| crystal | space group | system | experimental value | functional | result |
|---|---|---|---|---|---|
| CaScAl4 | F-43m | - | - | r2SCAN meta-GGA | formation energy relative to the convex hull 45 meV atom⁻¹; E_coh 3.81 eV/atom; N(EF) 0.54 per eV per atom; unrenormalized Sommerfeld coefficient γ0 7.68 mJ/(mol K²); crystal density 2.74 g cm⁻³ |
| orthorhombic intermetallic SrGa2Al | Pnma | - | - | r2SCAN meta-GGA | formation energy relative to the convex hull 12 meV atom⁻¹; E_coh 3.25 eV/atom; N(EF) 0.27 per eV per atom; unrenormalized Sommerfeld coefficient γ0 2.60 mJ/(mol K²); crystal density 4.63 g cm⁻³ |
| cubic intermetallic HfAl2 | Fd-3m | - | HfAl2 (P63/mmc): density = 7.532 g/cm³ (X-ray) | r2SCAN meta-GGA | formation energy relative to the convex hull 0.0 meV atom⁻¹; E_coh 5.02 eV/atom; N(EF) 0.23 per eV per atom; unrenormalized Sommerfeld coefficient γ0 1.59 mJ/(mol K²); crystal density 7.52 g cm⁻³; spin-orbit-corrected formation energy per atom -0.509 eV/atom |
| trigonal calcium ytterbium telluride (Ca2YbTe3) | P-3m1 | - | - | r²SCAN+rVV10 | formation energy relative to the convex hull 4 meV atom⁻¹; E_coh 4.26 eV/atom; N(EF) 0.28 per eV per atom; unrenormalized Sommerfeld coefficient γ0 3.96 mJ/(mol K²); crystal density 5.60 g cm⁻³; spin-orbit-corrected formation energy per atom -1.874 eV/atom |
| trigonal lithium americium phosphide (Li3AmP2) | P-3m1 | - | - | r2SCAN meta-GGA | formation energy relative to the convex hull 0.0 meV atom⁻¹; E_coh 3.29 eV/atom; N(EF) 0.51 per eV per atom; unrenormalized Sommerfeld coefficient γ0 7.14 mJ/(mol K²); crystal density 5.41 g cm⁻³; spin-orbit-corrected formation energy per atom -1.019 eV/atom |
| MoZrSeTe3 | P3m1 | - | - | PBEsol+DMFT | Sommerfeld coefficient γ 2.544 mJ/(mol K²) |
| hexagonal nickel nitride (Ni3N) | P6322 | uniaxial [11-20] strain of -2% | - | PBEsol+DMFT | Sommerfeld coefficient γ 8.076 mJ/(mol K²) |
| tetragonal intermetallic RuGa2 | I4/mmm | - | RuGa2 (Fddd): heat capacity = 72.15 J/(mol K) (polycrystal, 300 K, laser flash) | PET-OMAD-S (machine-learned potential) | lowest q = 0 optical phonon frequency ν_opt (minus sign if imaginary) 169.8 1/cm; linear CTE α_avg (300 K) 11.71 ppm/°C; CTE perpendicular to c at 300 K 6.345 ppm/°C; c-axis coefficient of thermal expansion (CTE) at 300 K 22.44 ppm/°C; mode-averaged Grüneisen parameter at T = 300 K 2.075; Cp at 300 K 72.09 J/(mol K) |